Computed values

## BaAg₂TiSe₃S (space group P1, no. 1)
r2SCAN and r2SCAN+rVV10 results
wavenumber of the highest-lying longitudinal polar phonon: 444 cm^-1

## Li₁₂As₂BiP (space group Imm2, no. 44), uniaxial strain ε = -3.6% along [010]
PET-OMAD-S (machine-learned potential) results
cell volume per atom: 16.0 A^3/atom

## CaLa₂Zn₂ (space group Cmcm, no. 63)
r2SCAN results
ε_2 at 3 eV excluding the intraband (Drude) term: 7.3
ε_2 at 5 eV excluding the intraband (Drude) term: 3.9

## Fe₅Co (space group P2/m, no. 10)
PBEsol results
a: 2.426 Å
unit cell dimension b: 3.956 Å
length of lattice vector c: 6.854 Å
ρ: 8.536 g/cm3
mean nearest-neighbor separation: 2.416 Å
conventional-cell β: 90.04 °

## SrPd₂In₂ (space group P4/nmm, no. 129)
r2SCAN results
ΔH_f: -0.69 eV atom⁻¹

## X2 phase yttrium oxyorthosilicate
GW (G0W0 from r2SCAN) results
calculated direct gap E_g^dir: 7.32 eV
VBM quasiparticle weight Z: 0.78
spectral weight of the quasiparticle peak at the CBM: 0.86
calculated band gap with SOC: 7.31 eV
calculated minimum direct band gap with spin-orbit coupling: 7.32 eV
observed: optical gap 6.69 eV (8 K)

## CaCuAgGa2 (space group I-4m2)
r2SCAN results
mean net atomic charge of Ca from Bader analysis: 1.42 e
mean net atomic charge of Cu from Bader analysis: -0.34 e
mean net atomic charge of Ag from Bader analysis: -0.59 e
mean net atomic charge of Ga from Bader analysis: -0.25 e

## SrMgCuSi₂ (space group I4̄m2, no. 119), in the unit cell of SrMgAuSi₂
PBEsol results
ρλ product along [001]: 23.64 10⁻¹⁶ Ω m²

## Rb₃Pb₂US₆ (space group C2/m, no. 12)
r2SCAN+rVV10 results
U local moment: 1.21 μB

## MgGa₄ (space group Imma, no. 74)
r2SCAN results
volume-normalized absorption cross section of a small nanosphere in water (400–700 nm): 3.9 μm²/μm³
volume-normalized absorption cross section of a small nanosphere in water (700–1350 nm): 1.0 μm²/μm³

## K₂LiRuF₆ (space group I4/mmm, no. 139), 99Ru nuclear gamma resonance (NGR) spectrum
r2SCAN results
chemical isomer shift of Ru relative to ruthenium metal: -0.75 mm/s
eQV_zz(Ru): -1.83 mm/s
electric field gradient V_zz at Ru: -23.6 ×10²¹ V/m²
Ru-site field-gradient asymmetry parameter: 0.00

## Cs₂NpBr₆ (space group Fm3̄m, no. 225)
r2SCAN+U results
electric field gradient V_zz at Cs: 0.00 ×10²¹ V/m²
electric field gradient V_zz at Br: 7.96 ×10²¹ V/m²
Br-site field-gradient asymmetry parameter: 0.00
absolute value of the nuclear quadrupole coupling constant of bromine: 59.4 MHz
Br NQR frequency ν_NQR (highest line): 29.7 MHz